Calculated properties

MgSc3Ru2 in P4/mmm; PBEsol+DMFT; electronic specific heat coefficient: 10.314 mJ/(mol K²)
monoclinic Cr3Ir7 in C2/m; PBEsol+DMFT; electronic specific heat coefficient: 53.37 mJ/(mol K²)
orthorhombic Co2Mo in Cmcm, (001) facet, 6.1 Å thick film; PBEsol+DMFT; electronic specific heat coefficient: 17.904 mJ/(mol K²)
Ca2Ni3As in R-3m; PBEsol+DMFT; electronic specific heat coefficient: 8.316 mJ/(mol K²)
cubic Fe7Rh in Fm-3m, with the lattice vectors of RhNi7; PBEsol+DMFT; electronic specific heat coefficient: 82.48 mJ/(mol K²)
monoclinic Ge3La3Ru2 in C2/m, biaxially strained by +2% in the (010) plane; PBEsol+DMFT; electronic specific heat coefficient: 10.264 mJ/(mol K²)
TaMo2C2 in P4/mbm; PBEsol+DMFT; electronic specific heat coefficient: 6.500 mJ/(mol K²)
orthorhombic Co6TaTi5 in Cmmm, (010) facet, 12.5 Å thick film; PBEsol+DMFT; electronic specific heat coefficient: 57.14 mJ/(mol K²)
CoO2Pd delafossite; PBEsol+DMFT; electronic specific heat coefficient: 1.436 mJ/(mol K²); vs lab value: Sommerfeld coefficient = 1.28 mJ/(mol K²)
Mn2Fe3 in C2/m; PBEsol+DMFT; electronic specific heat coefficient: 42.260 mJ/(mol K²)
NbW2AgAl5 in C2; PBEsol+DMFT; electronic specific heat coefficient: 14.319 mJ/(mol K²)
hexagonal Ni13Pd3 in P-6m2, under 5 GPa; PBEsol+DMFT; electronic specific heat coefficient: 352.5 mJ/(mol K²)
1T-VTe2 in P-3m1; PBEsol+DMFT; electronic specific heat coefficient: 18.090 mJ/(mol K²)
Co6BSnPb in P4/nmm; PBEsol+DMFT; electronic specific heat coefficient: 43.164 mJ/(mol K²)
hexagonal B2GeNb4Sn in P-6m2; PBEsol+DMFT; electronic specific heat coefficient: 10.136 mJ/(mol K²)
tetragonal Co9Ga2Zn in P4/mmm, (001) biaxial strain, ε_∥ = -4.5%, ε_⊥ = 0; PBEsol+DMFT; electronic specific heat coefficient: 100.00 mJ/(mol K²)